First-principles data

Within r²SCAN+rVV10, CeAgRbCl6 (P-31c, #163) is found to have an energy above hull of 46 meV/atom, a cohesive energy of 3.74 eV/atom and a density of 3.09 g/cm³.

BaHfWO6 (P-1) was studied in r2SCAN meta-GGA, where its calculated least direct gap equals 4.19 eV.

Within r²SCAN+rVV10, melt-quenched amorphous Al2O3-SrO (34.7 mol% SrO, balance Al2O3) (remark: a learned potential made the glass) is found to have a mean Born charge (Al) of 2.61 e, a mean Born charge (O) of -1.85 e and a mean Born charge (Sr) of 2.43 e.

Within r2SCAN meta-GGA, Ga3Fe2Ti3 (P-62m, #189) is found to have a magnetisation of 0.17 T and a spin polarisation at Fermi level of -9 %.

L-Mg2NF (at 10 GPa) was studied in GGA-PBEsol (remark: without LO-TO splitting), where its top optical phonon equals 636 cm⁻¹.

Within GGA-PBEsol, In3Sc2GaN6 (P3m1, #156) is found to have a bulk modulus of 196 GPa.

Within r2SCAN meta-GGA, the (101) face of ordered CuAlTe0.5S1.5 (C2, #5) is found to have a surface energy of 0.5 J/m².

tetragonal yttrium niobate (+0.8% biaxial strain in the (001) plane) was studied in r2SCAN meta-GGA, where its static permittivity equals 18.

SnNbFe2 (Fm-3m, #225) (double counting: fixed, bands: pbesol, kelvin: 600) was studied in PBEsol+DMFT at 600 K with a fixed double counting, paramagnetic, where its paramagnet's gap by DMFT equals 0.0 eV, its mass enhancement by DMFT equals 2.60, its electronic heat capacity coefficient γ by DMFT, per formula unit equals 36.1 mJ/(mol K²), its paramagnet's largest lasting local moment along one axis by DMFT equals 0.80 μB and its largest instantaneous local moment along one axis by DMFT equals 1.85 μB.

Within r²SCAN with HSE06 band edges, a Mn atom occupying a Mg lattice site in GaMg2CuSe4 (I-42m, #121) is found to have a unpaired electrons (charge 0) of 5.

Within r2SCAN meta-GGA, elpasolite cesium lithium yttrium chloride (Fm-3m, #225) is found to have a calculated least direct gap of 5.46 eV. In experiments on Cs2LiYCl6 (Fm-3m), the band gap is 7.5 eV (estimate from optical spectroscopy).

magnesium silicon phosphide (MgSiP2) (Pna2_1, #33) (at 300 K) was studied in r2SCAN meta-GGA, where its median free path (heat carriers) equals 210 nm, its median speed (heat carriers) equals 3.7 km/s and its median lifetime (heat carriers) equals 47 ps.

Pu3GeC (P6_3/mmc, #194) was studied in r2SCAN meta-GGA, where its energy of formation equals -0.5 eV per atom.

Within HSE06+BSE, a two-dimensional (2D) nanosheet of HfTeHI (R3m, #160) (2 layers) is found to have a binding energy of the lowest direct exciton of 0.350 eV.

Within r²SCAN+U shifted to the HSE06 gap, ludwigite-type MgFe2O5B is found to have a refractive index at long wavelengths of 2.07, an electronic permittivity of 4.29, a refractive index at 589 nm of 1.72, a birefringence at long wavelengths of 0.188, a birefringence at 589 nm of 0.931 and an onset of direct absorption at 1 per μm of 1.72 eV.

Sc2MnTeO8 (Cmmm, #65) was studied in GW (G0W0 from r²SCAN), where its calculated band gap equals 2.7 eV.